Computed values

| compound | symmetry | system | functional | remark | highest Γ-point phonon frequency [cm^-1] | observed |
|---|---|---|---|---|---|---|
| Zr<sub>2</sub>As<sub>2</sub>S | P-3m1, trigonal | - | PET-MAD-S 1.6 (machine-learned potential) | without LO-TO splitting | 279 | - |
| ZrTaAl2 | P4/mmm | - | PET-OMAD-S (machine-learned potential) | without LO-TO splitting | 305 | - |
| Si<sub>3</sub>HfCN<sub>3</sub> | P4mm, tetragonal | - | PBEsol | without LO-TO splitting | 860 | - |
| AgBSe<sub>2</sub> | I-42d, tetragonal | - | r2SCAN+rVV10 | without LO-TO splitting | 587 | - |
| wurtzite aluminum monophosphide | - | - | PBEsol | without LO-TO splitting | 433 | - |
| Cd2MgS2Se | I-4m2 | - | PBEsol | without LO-TO splitting | 337 | - |
| BaBiCuS<sub>3</sub> | P2<sub>1</sub>/m, monoclinic | - | r2SCAN | without LO-TO splitting | 283 | - |
| AlB2-type scandium diboride | - | - | r2SCAN | without LO-TO splitting | 762 | - |
| K<sub>2</sub>TiOF<sub>4</sub> | P4mm, tetragonal | - | r2SCAN+rVV10 | without LO-TO splitting | 592 | - |
| cubic strontium difluoride | - | -2.4% equibiaxial strain in (001), other strain components zero | PET-OMat-S (machine-learned potential) | without LO-TO splitting | 298 | unstrained SrF2 (fluorite, Fm-3m): highest zone-centre phonon 383 cm⁻¹ (300 K) |
| scandium oxide fluoride | Imma, orthorhombic | - | r2SCAN | without LO-TO splitting | 584 | - |
| TiTaRuAl | P4mm, tetragonal | - | PET-MAD-S 1.6 (machine-learned potential) | without LO-TO splitting | 312 | - |
| rock-salt lead monosulfide | - | under 4.5 GPa | PBEsol | without LO-TO splitting | 113 | PbS (Fm-3m) at ambient pressure: highest zone-centre phonon 65.04 cm⁻¹ (300 K, zone-centre TO phonon) |
| VTaCN | P-6m2 | - | PBEsol | without LO-TO splitting | 751 | - |
| potassium iododichloride | R-3m, rhombohedral | - | PBEsol | without LO-TO splitting | 261 | - |
| In<sub>2</sub>AlP<sub>2</sub>As | I-4m2, tetragonal | - | LDA | without LO-TO splitting | 404 | - |
| rock-salt hafnium(III) nitride | - | +1.6% uniaxial deformation along [110] | PET-OMat-S (machine-learned potential) | without LO-TO splitting | 480 | - |
| ZrTaCN | P4/mmm | - | PET-OMAD-S (machine-learned potential) | without LO-TO splitting | 604 | - |
| TiNbN | P3m1, trigonal | - | PBEsol | without LO-TO splitting | 571 | - |
| LaRu<sub>2</sub>Si<sub>2</sub> | I4/mmm, tetragonal | - | PBEsol | without LO-TO splitting | 399 | - |
| gamma-titanium monoaluminide | P4/mmm, tetragonal | - | revPBE | without LO-TO splitting | 302 | - |
| SrBi3 | Pm-3m | - | PBEsol | without LO-TO splitting | 121 | - |
| mercury(II) sulfide | P3<sub>1</sub>21, trigonal | - | PBEsol | without LO-TO splitting | 224 | highest zone-centre phonon 342 cm⁻¹ (Raman and infrared spectroscopy) |
| BAl<sub>2</sub>P<sub>2</sub>As | I-4m2, tetragonal | - | PET-OMat-S+D3(BJ) (machine-learned potential) | without LO-TO splitting | 643 | - |
| ordered Ta<sub>0.5</sub>Nb<sub>0.5</sub>N | P-3m1, trigonal | - | PBEsol | without LO-TO splitting | 673 | - |
| TaNbN | P4/nmm, tetragonal | - | PET-OMAD-S (machine-learned potential) | without LO-TO splitting | 585 | - |
| ordered Rb<sub>0.5</sub>Na<sub>0.5</sub>BF<sub>4</sub> | P-3, trigonal | - | r2SCAN | without LO-TO splitting | 1114 | - |
| dicalcium stannate | Pbam, orthorhombic | under uniaxial strain of -1.5% in the [001] direction, other dimensions fixed | rigid-ion Morse (force field) | without LO-TO splitting | 734 | - |
| hcp nickel | P6<sub>3</sub>/mmc, hexagonal | - | PBEsol | without LO-TO splitting | 305 | - |
| WPo<sub>3</sub>O<sub>9</sub> | P-3, trigonal | - | r2SCAN+rVV10 | without LO-TO splitting | 857 | - |
| TiTaAl<sub>2</sub> | Pmmm, orthorhombic | - | PBEsol | without LO-TO splitting | 320 | - |
| Mo<sub>3</sub>Cu | Pm-3m, cubic | - | PBEsol | without LO-TO splitting | 257 | - |